formula  symmetry  system  expt.  method  remark  result
Mg3MoO6  R-3  -  -  DFT-r2SCAN  -  highest phonon frequency 832 cm-1; mean phonon frequency 382 cm-1; Debye temperature of the mean phonon frequency 733 K; widest phonon gap 46 cm-1; zero point energy 71.1 meV/atom; isochoric specific heat at 298 K 0.702 J/(g K)
LiGa(BO3)(OH)·H2O  Cc, monoclinic  -  -  r²SCAN+rVV10  -  mean Bader charge (Li) 0.90 e; mean Bader charge (Ga) 1.98 e; mean Bader charge (H) 0.62 e; mean Bader charge (B) 2.43 e; mean Bader charge (O) -1.43 e
CrNa2KO4  I222, orthorhombic  -  -  r²SCAN+U  -  field gradient Vzz (K) -0.36 ×10²¹ V/m²; field gradient's asymmetry (K) 0.51; quadrupole coupling size (K) 0.528 MHz; highest NQR line (K) 0.275 MHz; field gradient Vzz (Na) 1.99 ×10²¹ V/m²; field gradient's asymmetry (Na) 0.09
NiMnSi  F-43m, cubic  elements: metals  -  DFT-r2SCAN  -  energy of the cheapest swap of two unlike atoms 1.33 eV
MnBa2As2  Ibam, orthorhombic  -  -  r²SCAN+rVV10 and PBEsol+U  -  electronic permittivity 10.2; ionic permittivity 9.01; refractive index 3.19; birefringence 0.398; reflectance below the gap 0.274; electronic polarisability 27.4 Å³ per formula unit
ZnCuTe2  I-42d, tetragonal  -  -  r²SCAN+rVV10  -  nearest neighbours (Cu–Te) 2.53 Å; nearest neighbours (Zn–Te) 2.62 Å
Ge2Sb2SeTe4  Cm, monoclinic  (010) surface plane, 11.8 Å thin film  -  DFT-r2SCAN  -  mean distance to the nearest neighbour 2.701 Å; distance between the film's outermost nuclei 9.570 Å; shortest distance between two atoms 2.543 Å
TlCuHgS2  P2/c  -  -  r²SCAN+rVV10  -  field gradient Vzz (S) 6.78 ×10²¹ V/m²; field gradient's asymmetry (S) 0.39; quadrupole coupling size (S) 11.4 MHz; highest NQR line (S) 5.83 MHz
Ga2Nb2Fe  P4/mbm, tetragonal  -  -  optB88-vdW  doubtful: it includes the strain energy of another functional's geometry  formation energy -0.1 eV/atom
Cd2Ge2AsP3  C2  (001) surface, ending in half a plane of As over Cd  -  DFT-r2SCAN  -  mean surface energy 0.72 J/m²; empty surface states below conduction bottom 0.50 eV; mean tensile surface stress averaged over directions 2.3 N/m
MnV4S8  F-43m  -  -  DFT-r2SCAN  -  energy above hull 0.0 meV/atom; cohesive energy 4.65 eV/atom; density 3.60 g/cm³
wolframite-type nickel molybdate  -  biaxially strained by -3% in the (001) plane  unstrained NiMoO4 (P2/c): highest zone-centre phonon = 852 cm⁻¹ (polycrystal, 295 K, Raman spectroscopy)  DFT-r2SCAN  not the ground state; without LO-TO splitting  highest zone-center phonon 857 cm-1
Fe10OF19  Amm2, orthorhombic  -  -  r²SCAN+U shifted to the HSE06 gap  -  refractive index at 589 nm (along a) 1.64; refractive index at 589 nm (along b) 1.60; refractive index at 589 nm (along c) 1.71
BaLaBi2S6  P21/c  (011) surface, ending in S over S  -  r²SCAN+rVV10  -  calculated gap at face 0.42 eV
Sn2Ni9Nb  P4/mmm, tetragonal  -  -  DFT-r2SCAN  -  interband ε2 (0.5 eV) 46; interband ε2 (0.75 eV) 65; interband ε2 (1 eV) 67; interband ε2 (1.25 eV) 65; interband ε2 (1.5 eV) 44; interband ε2 (2 eV) 26
In2MoO4(TeO3)2  P21/c  Te on Mo's site, in the growth that favours it most  -  r²SCAN+rVV10 with HSE06 band edges  further charges may be stable  formation energy with Fermi level at valence band top (charge +4) -3.65 eV; formation energy with Fermi level at valence band top (charge +3) -2.05 eV; formation energy with Fermi level at valence band top (charge +2) -1.14 eV; formation energy with Fermi level at valence band top (charge +1) 0.44 eV; formation energy with Fermi level at valence band top (charge 0) 1.36 eV; formation energy with Fermi level at valence band top (charge -1) 4.24 eV